Calculated properties

## ordered W0.5Mo0.5TeSe (P3m1, trigonal)
r2SCAN with spin–orbit coupling results
SOC-corrected r2SCAN band gap: 0.17 eV

## C6H4Cl3CsN2O3 (P21/m, monoclinic)
r2SCAN with spin–orbit coupling results
SOC-corrected r2SCAN band gap: 3.68 eV

## RbBi (P21/c)
r2SCAN with spin–orbit coupling results
SOC-corrected r2SCAN band gap: 0.43 eV

## ordered K0.5Na0.5AsO3 (C2/c, monoclinic)
r2SCAN with spin–orbit coupling results
SOC-corrected r2SCAN band gap: 3.77 eV

## Br8 Ga2 Na1 Pa1 (P2/m, monoclinic)
r2SCAN with spin–orbit coupling results
SOC-corrected r2SCAN band gap: 0.51 eV

## Br2 Cl6 I3 Sb1 (P-1, triclinic)
r2SCAN with spin–orbit coupling results
SOC-corrected r2SCAN band gap: 1.28 eV

## Al2 S3 (Cc, monoclinic)
r2SCAN with spin–orbit coupling results
SOC-corrected r2SCAN band gap: 3.05 eV
experimental value: Al2 S3 (α, P61): band gap 4.1 eV (300 K)

## Ac4 Ag1 Li1 O8 (Cmmm, orthorhombic)
r2SCAN with spin–orbit coupling results
SOC-corrected r2SCAN band gap: 0.77 eV

## C16H12N8PdPtS4 (C2/m)
r2SCAN with spin–orbit coupling results
SOC-corrected r2SCAN band gap: 1.48 eV

## ordered BaHf0.5Ti0.5S3 (Fm-3m, cubic)
r2SCAN with spin–orbit coupling results
SOC-corrected r2SCAN band gap: 0.26 eV

## As1 H1 O3 (P21/c, monoclinic)
r2SCAN with spin–orbit coupling results
SOC-corrected r2SCAN band gap: 4.49 eV

## ordered CsSr0.5Ca0.5Sb (P-4m2, tetragonal)
r2SCAN with spin–orbit coupling results
SOC-corrected r2SCAN band gap: 1.93 eV

## Al2 Mg1 S4 (R-3m, rhombohedral)
r2SCAN with spin–orbit coupling results
SOC-corrected r2SCAN band gap: 2.46 eV
experimental value: Al2 Mg1 S4 (Pnma): band gap 4.14 eV (single crystal, 300 K, optical energy gap)

## ordered Sb2Te1.5Se1.5 (Cm, monoclinic)
r2SCAN with spin–orbit coupling results
SOC-corrected r2SCAN band gap: 0.00 eV
experimental value: Sb2Te1.5Se1.5 (alloy): optical gap 0.09 eV (optical properties)

## TlAlGeS3 (P21/m)
r2SCAN with spin–orbit coupling results
SOC-corrected r2SCAN band gap: 0.71 eV

## Br2 S2 (Aea2, orthorhombic)
r2SCAN with spin–orbit coupling results
SOC-corrected r2SCAN band gap: 2.04 eV

## C7H7IO (Pca21, orthorhombic)
r2SCAN with spin–orbit coupling results
SOC-corrected r2SCAN band gap: 3.59 eV

## Ti2ON2 (P1)
r2SCAN with spin–orbit coupling results
SOC-corrected r2SCAN band gap: 1.30 eV

## Ce1 K1 N1 O1 (R3m, rhombohedral)
r2SCAN with spin–orbit coupling results
SOC-corrected r2SCAN band gap: 1.68 eV

## Cl1 F4 Ge2 (P1, triclinic)
r2SCAN with spin–orbit coupling results
SOC-corrected r2SCAN band gap: 4.29 eV

## As4 Ba3 Sb2 Sr3 (P-62m, hexagonal)
r2SCAN with spin–orbit coupling results
SOC-corrected r2SCAN band gap: 0.27 eV

## Bi1 Cl6 K1 Sr1 (P-31c, trigonal)
r2SCAN with spin–orbit coupling results
SOC-corrected r2SCAN band gap: 3.55 eV

## Au1 O1 (P21/c, monoclinic)
r2SCAN with spin–orbit coupling results
SOC-corrected r2SCAN band gap: 0.62 eV

## Cs1 Rb1 Se3 (Cmc21, orthorhombic)
r2SCAN with spin–orbit coupling results
SOC-corrected r2SCAN band gap: 1.07 eV